First-principles data

When Cl2 O11 Pu2 Te4 [P-1] is calculated with r²SCAN+U, the volume per atom is 18.7 Å3/atom. In experiments on it, the volume is 18.07 Å³/atom (100 K, diffraction).
When KDy2Cl7 [P21/c] is calculated with r²SCAN+rVV10 (remark: 4f levels left out), the convex hull distance ΔE_hull is 0.0 meV per atom and the calculated density is 3.82 g/cc.
We ran r2SCAN on SrHg2O2Cl2 [P21/c] and found that its conduction-band effective mass is 0.47 m_e.
When Cl5 Co1 Rb2 [P2/m] is calculated with HSE06, the calculated electronic band gap is 1.67 eV.
We ran r2SCAN on Ge1 N5 Ta1 Y2 [Cmc2_1] and found that its hole effective mass along the c axis is 0.58 m_e, its m*h,a is 0.83 m_e and its hole mass along the b-axis is 1.8 m_e.
When La1 Lu1 P2 [P4/mmm] is calculated with LDA, the electronic density of states near the Fermi level (within about 0.2 eV) is 0.102 states/eV per atom.
We ran r²SCAN+rVV10 on Pd1 S4 Sn1 [C2/m] and found that its hole effective mass at 5° from the a axis is 0.32 m_e, its hole effective mass at 5° from the normal to the ab plane is 1.7 m_e and its hole mass along the b-axis is 1.8 m_e.
When a film of cubic NdCd(100) on orthorhombic GeS(001) is calculated with r²SCAN+rVV10, the shortest nearest-neighbor distance across the interface is 2.68 Å and the interface dipole is -0.09 eV.
When Li4 N2 Sr1 [I4_1/amd] (at a temperature of 300 K) is calculated with r2SCAN, the third- to second-order force ratio F3/F2 in percent at classical thermal displacements is 18, the four-phonon percentage of the total scattering rate of heat-carrying phonons is 6 and the tunnelling contribution as a percentage of thermal conductivity is 8.
When β-Al0.25Ga1.75O3/β-AlGaO3 on β-Al0.25Ga1.75O3(001) is calculated with a dielectric-dependent hybrid with spin–orbit coupling, the barrier height for electrons going from β-Al0.25Ga1.75O3 to β-AlGaO3 is 0.732 eV, the calculated Eg(β-Al0.25Ga1.75O3) is 5.297 eV and the calculated Eg(β-AlGaO3) is 6.114 eV.
When F5 Li1 Pt1 [C2/c] is calculated with r2SCAN, the electron m* (∥ c) is 0.60 m_e, the me* (⊥ bc) is 17 m_e and the electron effective mass along [010] is 31 m_e.
When Lu2FeS4 [Fd-3m] is calculated with r2SCAN, the K/G is 2.37, the longitudinal elastic wave velocity (vl) is 4.52 km/s, the speed of sound (transverse waves) is 2.35 km/s, the mean sound velocity vm is 2.63 km/s, the θ_Debye is 277 K and the amorphous limit of the lattice thermal conductivity is 0.64 W/m·K.